* cubic CdSe (100) on CdSnAs₂ (100), lattice match 3: r²SCAN+rVV10 with dielectric-dependent hybrid r²SCAN band edges (remark: not checked against measurements) hole barrier from CdSe into CdSnAs₂ -1.39 eV, electron barrier from CdSnAs₂ into CdSe 0.18 eV
* Rb2FeCrF6 (I4/mmm): r²SCAN+U occupation n_4p per Rb atom 6.0, VBM-referenced center of mass of the occupied Rb 4p partial DOS -11.03 eV, occupation n_3d per Fe atom 6.2, VBM-referenced center of mass of the occupied Fe 3d partial DOS -4.01 eV, occupation n_3d per Cr atom 4.3, VBM-referenced center of mass of the occupied Cr 3d partial DOS -1.61 eV
* Hf₂ON₂ (P1, no. 1): DFT-r2SCAN cohesive energy per atom with spin-orbit coupling (SOC) 7.35 eV per atom
* BaSi₂P₂ (P4₂mc, no. 105), Si vacancy (V(Si)), Wyckoff position 4e at (0.17, 0.5, 0.61): r²SCAN with HSE06 band edges (remark: further charges may be stable) N_unpaired (q = +2) 0.00, N_unpaired (q = +1) 1, N_unpaired (q = 0) 0.00, N_unpaired (q = -2) 0.00
* Ag2CdSiS4 (Pmn21): DD-RSH-CAM with spin-orbit coupling calculated band gap 2.75 eV; vs measured: band gap = 2.56 eV (powder, diffuse reflectance)
* CaY3Mn4O12 (Pm), at 600 K: r²SCAN+U (remark: metallic, and in good metals electrons carry most of the heat; the lattice part leaves out scattering by electrons, so may be too high) κ_ph 2.9 W/(m K), k_L (no isotope scattering) 2.9 W/(m K), lattice thermal conductivity at a crystallite size of 100 nm 2.6 W/(m K), phonon thermal diffusivity 0.82 mm²/s, isochoric heat capacity Cv 3.53 MJ/(m³ K), specific-heat-weighted anharmonic phonon linewidth in percent of frequency 5.4
* ScInY₂N₄ (C2/m, no. 12): DFT-PBEsol atomic volume 13.1 Å^3/atom
* Sr10CuFe4O20 (I4/m): r²SCAN+U Cu atomic magnetic moment μ(Cu) -0.81 μ_B, Fe atomic magnetic moment μ(Fe) 3.20 μ_B
* Sr₂MgPd₃Sb₄ (P-4m2, no. 115): DFT-r2SCAN average QTAIM atomic volume of Sr 20.0 Å3, average QTAIM atomic volume of Mg 6.9 Å3, average QTAIM atomic volume of Pd 23.9 Å3, average QTAIM atomic volume of Sb 31.1 Å3
* I4/mmm Bi2O2Se(112) on Fd-3m Si(111), fit 3: r²SCAN+rVV10 minimum atom–atom distance between film and substrate 1.64 angstrom
* Mg₅InGa (P4/mmm, no. 123): DFT-r2SCAN hyperbolic bandwidth 0.00 eV, mean ε2 over 800–2500 nm (interband only, no Drude term) 42
* Ba₂Ir₁₂Si₇ (P-6, no. 174): DFT-r2SCAN Ba 5d projected DOS at the Fermi level (states/eV per Ba atom) 0.28, Ir 5d projected DOS at the Fermi level (states/eV per Ir atom) 0.49, Si 3p projected DOS at the Fermi level (states/eV per Si atom) 0.21
* Ga₃AlN₄ (Cm, no. 8), Mg replacing Al (Mg(Al)): r²SCAN with HSE06 band edges (remark: further charges may be stable) E(0/−) - E_VBM 0.52 eV, E_CBM - E(0/−) 3.21 eV
* Eu2(CN2)Br2 (C2/m): DFT-r2SCAN closest C–N contact distance 1.23 angstrom, closest Eu–N contact distance 2.60 angstrom, closest Eu–Br contact distance 3.10 angstrom
* 55Ta₂O₅-35.7TiO₂-9.3BaO glass (mol%): DFT-r2SCAN (remark: a learned potential made the glass) DC dielectric constant 18.529
* Ba₂RuNbO₆ (Fm-3m, no. 225): DFT-r2SCAN imaginary part of the interband dielectric function at 3 eV 10, imaginary part of the interband dielectric function at 5 eV 5.5
* Sc₀.₇Y₀.₃O₀.₉₁N₀.₃₉ in contact with 4H-SiC: dielectric-dependent PBE0 (remark: a learned potential made the glass) calculated forbidden gap width of the dielectric 4.03 eV
* Zn2GeSiAs4 (I-42m): DFT-r2SCAN mean vibrational wavenumber of the Zn sublattice 160 cm^-1, mean vibrational wavenumber of the Ge sublattice 183 cm^-1, mean vibrational wavenumber of the Si sublattice 325 cm^-1, mean vibrational wavenumber of the As sublattice 181 cm^-1
* Rb₅O₂Br (Cmcm, no. 63): r²SCAN+rVV10 electron DOS effective mass 0.41 m₀, electron effective density of states (Nc) at 300 K 6.6e+18 cm⁻³, splitting between the lowest and second-lowest conduction bands 0.63 eV, hole effective mass 5.2 m₀, valence-band density-of-states effective mass 11 m₀, effective density of states in the valence band at 300 K 9.1e+20 cm⁻³
* Mg₅TiRh₆ (Cmmm, no. 65): DFT-r2SCAN L* value 78, redness (a*) 0.00, colour coordinate b* 1, C* value in CIELAB color space 1
* FeCd2Ag (P4/mmm), +1% biaxial strain in the (001) plane: DFT-HSE06 (remark: doubtful) frequency of the lowest Γ-point optical mode (negative values denote imaginary frequencies) 76.29 cm^-1
* 71.7TiO₂-21.4ZrO₂-7Ta₂O₅ glass (mol%): r²SCAN+rVV10 (remark: a learned potential made the glass) density 4.94 g/cm³
* Zn4Se3S (R3m), Zn vacancy, site 3a at 0 0 0.25: DFT-HSE06 E(−/2−) - E_VBM 0.93 eV, E_CBM - E(−/2−) 1.54 eV
* K (100)/LiF (100) interface: r²SCAN+rVV10 (remark: this method failed a lab check: work of separation) ideal work of separation (W_sep) 0.108 J/m²